[r2SCAN] ScHf2Ru3 (space group P4/mmm): E_above_hull = 0.0 meV atom⁻¹, cohesive energy E_c = 6.75 eV atom⁻¹, N(E_F) = 0.30 per eV per atom, Sommerfeld constant without mass enhancement = 4.26 mJ/(mol K²), theoretical density = 11.7 g/cm^3, formation energy E_f calculated with spin–orbit coupling (SOC) = -0.818 eV atom⁻¹
[r2SCAN] LuAu2 (space group I4/mmm): constant-volume heat capacity (Cv, 50 K) = 44.4 J/(mol K), constant-volume heat capacity (Cv, 100 K) = 64.5 J/(mol K), constant-volume heat capacity (Cv, 200 K) = 72.0 J/(mol K), constant-volume heat capacity (Cv, 298 K) = 73.5 J/(mol K), constant-volume heat capacity (Cv, 600 K) = 74.4 J/(mol K), constant-volume heat capacity (Cv, 1000 K) = 74.7 J/(mol K)
[r2SCAN] Hf3P (space group P42/n): E_above_hull = 0.0 meV atom⁻¹, cohesive energy E_c = 6.48 eV atom⁻¹, N(E_F) = 0.54 per eV per atom, Sommerfeld constant without mass enhancement = 5.08 mJ/(mol K²), theoretical density = 12.47 g/cm^3, formation energy E_f calculated with spin–orbit coupling (SOC) = -0.862 eV atom⁻¹
[r2SCAN] CaZn13 (space group Fm-3c): vib. entropy (50 K) = 55 J/(mol K), vib. entropy (100 K) = 183 J/(mol K), vib. entropy (200 K) = 384 J/(mol K), vib. entropy (298 K) = 514 J/(mol K), vib. entropy (600 K) = 753 J/(mol K), vib. entropy (1000 K) = 930 J/(mol K)
[r2SCAN+rVV10, harmonic] Bi2S3 (space group R-3m): first phonon band gap edge ratio from r2SCAN (upper/lower, 1 when there is no gap) = 1, zero-point energy (r2SCAN) = 27.7 meV atom⁻¹, lattice vibrational entropy (r2SCAN, T = 298 K) = 191.5 J/(mol K); vs experiment: Bi2S3 (Pnma): standard entropy 200.4 J/(mol K) (298.15 K, evaluated compilation)
[r2SCAN] Sr5Ag2O8 (space group I4/mmm): vib. entropy (50 K) = 33 J/(mol K), vib. entropy (100 K) = 111 J/(mol K), vib. entropy (200 K) = 264 J/(mol K), vib. entropy (298 K) = 382 J/(mol K), vib. entropy (600 K) = 621 J/(mol K), vib. entropy (1000 K) = 807 J/(mol K)
[r2SCAN] CaNiSi (space group P213): E_above_hull = 13 meV atom⁻¹, cohesive energy E_c = 4.38 eV atom⁻¹, N(E_F) = 0.20 per eV per atom, Sommerfeld constant without mass enhancement = 1.44 mJ/(mol K²), theoretical density = 3.71 g/cm^3
[r2SCAN] SrCu2Al3 (space group P6/mmm): E_above_hull = 20 meV atom⁻¹, cohesive energy E_c = 3.71 eV atom⁻¹, N(E_F) = 0.26 per eV per atom, Sommerfeld constant without mass enhancement = 3.66 mJ/(mol K²), theoretical density = 4.57 g/cm^3
[PBEsol+DMFT] Nb2Co (space group P-3m1), lattice fixed to that of Nb2Ru: γ = 26.385 mJ/(mol K²)
[PBEsol+DMFT] TiSn5In2O2 (space group I4/mmm): γ = 14.85 mJ/(mol K²)
[r2SCAN] Y2NiAu3Ga4 (space group P-4m2): E_above_hull = 64 meV atom⁻¹, cohesive energy E_c = 4.09 eV atom⁻¹, N(E_F) = 0.50 per eV per atom, Sommerfeld constant without mass enhancement = 11.7 mJ/(mol K²), theoretical density = 9.81 g/cm^3, formation energy E_f calculated with spin–orbit coupling (SOC) = -0.665 eV atom⁻¹
[r2SCAN+rVV10] orthorhombic CaBr2: constant-volume heat capacity (Cv, 50 K) = 36.0 J/(mol K), constant-volume heat capacity (Cv, 100 K) = 57.3 J/(mol K), constant-volume heat capacity (Cv, 200 K) = 69.3 J/(mol K), constant-volume heat capacity (Cv, 298 K) = 72.3 J/(mol K), constant-volume heat capacity (Cv, 600 K) = 74.1 J/(mol K), constant-volume heat capacity (Cv, 1000 K) = 74.7 J/(mol K); vs experiment: heat capacity 75.1 J/(mol K) (298 K)